Calculated properties

| formula | symmetry | case | theory | remark | result | experiment |
|---|---|---|---|---|---|---|
| LaMg3Pd | P2_1/m | - | DFT (r2SCAN) | - | real part of the dielectric function at 633 nm -12; ε″(633 nm) 16 | - |
| La4O4(PO4)Cl | Pmn2_1 | - | r2SCAN shifted to the HSE06 gap | - | long-wavelength index of refraction 1.88; electronic dielectric constant 3.53; refractive index at 589 nm 1.91; birefringence in the long-wavelength limit 0.036; birefringence at 589 nm 0.038; Abbe coefficient 47 | - |
| ordered Cs1.5Na0.5ThS3 | C2/m | - | r2SCAN+rVV10 | - | EFG V_zz (Na) 0.38 ×10²¹ V/m²; η_Q(Na) 0.51; Na quadrupolar coupling magnitude 0.965 MHz; highest ν_NQR(Na) 0.503 MHz; EFG V_zz (Th) 11.0 ×10²¹ V/m²; η_Q(Th) 0.10 | - |
| LaNiSb | I4_1md | - | DFT (r2SCAN) | - | volume 23.9 Å3/atom | - |
| LaBi2Cu2O4S2 | I4/mmm | - | r2SCAN+rVV10 | - | number of 6p electrons per bismuth atom in filled states 1.4; mean energy of the filled bismuth 6p states measured from the Fermi level -4.42 eV; number of 3d electrons per copper atom in filled states 9.6; mean energy of the filled copper 3d states measured from the Fermi level -2.37 eV; number of 2p electrons per oxygen atom in filled states 4.9; mean energy of the filled oxygen 2p states measured from the Fermi level -3.16 eV | - |
| Cd6S5Te | R3 | -0.5% uniaxial strain along [1-100] | DFT (r2SCAN) | - | volume 26.9 Å3/atom | - |
| Zn7Al | I4/mmm | - | DFT (r2SCAN) | - | wavelength of the dip in R(λ) 470 nm; reflectance at the dip 72 % | - |
| SrZn5 | F-43m | - | hybrid DFT (HSE06) | - | lowest optical-branch frequency at the BZ center (negative for an imaginary mode) 59.49 cm^-1 | - |
| amorphous Hf53Si47 oxide | - | - | r2SCAN+rVV10 | a learned potential made the glass; this method failed its lab check; its conductivities tend to be low | Allen–Feldman κ at 100 K 0.327 W/m-K; Allen–Feldman κ at 150 K 0.444 W/m-K; Allen–Feldman κ at 200 K 0.529 W/m-K; Allen–Feldman κ at 250 K 0.591 W/m-K; Allen–Feldman κ at 400 K 0.702 W/m-K; Allen–Feldman κ at 500 K 0.741 W/m-K | - |
| LaNiO2 | P4/mmm | point defect Rh_{Ni}, 1 in 8 | PBEsol+DMFT | - | largest paramagnetic-state d-shell local moment at long times 0.886 μB; max. instantaneous d moment 1.099 μB | - |
| Y2TiO3(O2)2 | Pnma | - | r2SCAN+rVV10 | - | crystallographic density D_x 4.89 g/cm^3; energy relative to the most stable decomposition products 58 meV/atom; cohesive energy (E_coh) 6.34 eV atom⁻¹ | - |
| AgZnAlF6 | P-31c | - | DFT (r2SCAN) | - | E_hull 32 meV/atom; cohesive energy (E_coh) 4.29 eV atom⁻¹; crystallographic density D_x 4.42 g/cm^3 | - |
| BaY4S6 | Cmcm | - | DFT (r2SCAN) | - | bulk resistivity times mean free path along the axis where the product is largest 217 ×10⁻¹⁶ Ω m² | - |
| C5H6O3 | P2_1/c | - | r2SCAN+rVV10 | - | electron effective mass m* 12.00 m_0 | - |
| hexagonal VSi2 | - | +1% biaxial strain in the (11-20) plane | SCAN | - | volume 12.7 Å3/atom | unstrained VSi2 (P6422): volume 12.82 Å³/atom (diffraction) |
| Pd5Pt2Cu | Immm | - | DFT (r2SCAN) | - | plasma energy ħω_p 6.25 eV; rms band velocity at the Fermi level 3.90 ×10⁵ m/s; λ × ρ_0 5.80 ×10⁻¹⁶ Ω m²; ω_p,min 6.06 eV; plasma frequency along the direction where it is highest 6.50 eV; figure of merit ρλ along the optimal transport axis 5.57 ×10⁻¹⁶ Ω m² | - |